Calculated properties

compound; symmetry; case; measured; method; remark; result
ZrPt2Se6; P-3m1; V substituting for Zr, 1 in 4; -; rev-vdW-DF2; -; substitution energy E_sub 2.4 eV
beta-O2Pb; -; -; volume 13.88 Å³/atom (diffraction); DFT-r2SCAN; -; V/N 14 Å³/atom
Kr; Im-3m, no. 229; 4 GPa; -; DFT (LDA); -; V/N 30 Å³/atom
NiPt8; I4/mmm; -; -; DFT-r2SCAN; -; "mass density 20.03 g cm⁻³; formation energy with respect to competing phases 1 meV per atom; cohesive energy of the solid 5.61 eV atom⁻¹; density of states at the Fermi energy 1.03 per eV per atom"
Bi2MnTe4; R-3m, no. 166; -; -; r²SCAN+rVV10; -; "Bi phonon band center 70 cm^-1; Mn phonon band center 118 cm^-1; Te phonon band center 91 cm^-1"
Ba2NpS6Y; P21/c, no. 14; -; -; r²SCAN+rVV10; -; largest magnetic moment from the spin density integrated over an atomic sphere 2.32 μ_B
BaCrF7Zn; P21/c, no. 14; -; -; r²SCAN+U; -; "modulus of rigidity (G) 30.5 GPa; elastic modulus (E) 79.4 GPa; Poisson's coefficient ν 0.30; mass density 4.93 g cm⁻³; bulk modulus (K) 66.2 GPa; A^U 0.43"
GaTe; R-3m, no. 166; n-type carriers; -; HSE06+SOC; -; "300 K Seebeck coefficient when doped to 1e+18 carriers per cubic centimeter -419 μV/K; 300 K Seebeck coefficient when doped to 1e+19 carriers per cubic centimeter -227 μV/K; 300 K Seebeck coefficient when doped to 1e+20 carriers per cubic centimeter -76 μV/K"
Cu2GeSe3; Cm, no. 8; -; Cu2GeSe3 (diamond type): band gap 0.8 eV; DFT-HSE06; -; calculated band gap 0.0 eV
Cs2I5Sc; P4/mmm, no. 123; uniaxial strain ∥ [001]: +1.5%; -; DFT-HSE06; -; V/N 52 Å³/atom
baddeleyite (O2Zr); -; La_{Zr}–Sc_{Zr} complex; -; PBE0; the host may rearrange around La_Zr–Sc_Zr(0); E(2-/0) - E_VBM 1.79 eV
Na6MgS4; P63mc; Pm on Na's site, site 6c at 0.47 0.53 0.33, in the growth that favours it most; -; r²SCAN with HSE06 band edges; further charges may be stable; defect formation energy at the valence band maximum (q = +2) -4.16 eV
AsKZn; P63/mmc, no. 194; -; -; an optimally tuned hybrid with spin-orbit coupling; -; calculated band gap 1.4 eV
C8H4N2S2; P21/c, no. 14; 1.5 GPa; -; r²SCAN+D3(BJ); doubtful; electron band mass 4.03 m_0
Ca2GeO4; Pnma, no. 62; V_{Ca}, lattice site 4a (0 0 0), growth environment most favourable for its incorporation; -; r²SCAN with HSE06 band edges; further charges may be stable; midgap formation energy 2.22 eV
Ga2In3P4Sb; R3m, no. 160; (0001) plane strained biaxially by -0.8%; -; DFT-HSE06; -; "ΔE vs. the undeformed cell 1.423 meV per atom; average in-plane normal stress (+ tensile, − compressive) -1.148 GPa"
orthorhombic La3TaO7 (110)/monoclinic YNbO4 (22-1) interface; -; -; -; r²SCAN+rVV10 with HSE06 band edges; -; "valence band offset Ev(La3TaO7) − Ev(YNbO4) 1.31 eV; conduction band offset Ec(La3TaO7) − Ec(YNbO4) 1.05 eV"
Ga2IrPt; P4/mmm, no. 123; -; -; DFT-r2SCAN; -; "modulus of rigidity (G) 46.9 GPa; elastic modulus (E) 131 GPa; Poisson's coefficient ν 0.40; mass density 15.2 g cm⁻³; bulk modulus (K) 214 GPa; A^U 2.8"
tetragonal Zr3Ge (110) on a rhombohedral MoS2 (0001) substrate; -; -; -; r²SCAN+rVV10; -; "minimum interfacial distance 2.45 angstrom; interface dipole barrier -1.15 eV"
Ag3Ca2MgSn4; P-4m2, no. 115; -; -; DFT-r2SCAN; -; "volume-normalised absorption cross-section of a small spherical particle in water over 400–700 nm 17 μm²/μm³; volume-normalised absorption cross-section of a small spherical particle in water over 700–1350 nm 5.4 μm²/μm³"
CaAu2GaAl; P4/nmm; -; -; DFT-r2SCAN; -; "Ca 3d PDOS at EF (states/eV/Ca atom) 0.41; Au 5d PDOS at EF (states/eV/Au atom) 0.097; Ga 4s PDOS at EF (states/eV/Ga atom) 0.051; Ga 4p PDOS at EF (states/eV/Ga atom) 0.56; Al 3p PDOS at EF (states/eV/Al atom) 0.46"
Li2O15P2U3; I41/amd, no. 141; -; -; DFT-r2SCAN; -; "Li phonon band center 370 cm^-1; U phonon band center 149 cm^-1; P phonon band center 638 cm^-1; O phonon band center 448 cm^-1"
MnN6Na3Np2; C2/m, no. 12; -; -; DFT-HSE06; -; calculated lowest direct bandgap 2.00 eV
tetragonal Y2Ge2O7 (100)/monoclinic Y2SiO5 (10-1) interface; -; -; -; r²SCAN+rVV10 with HSE06 band edges; -; "valence band offset Ev(Y2Ge2O7) − Ev(Y2SiO5) -0.87 eV; conduction band offset Ec(Y2Ge2O7) − Ec(Y2SiO5) -1.60 eV"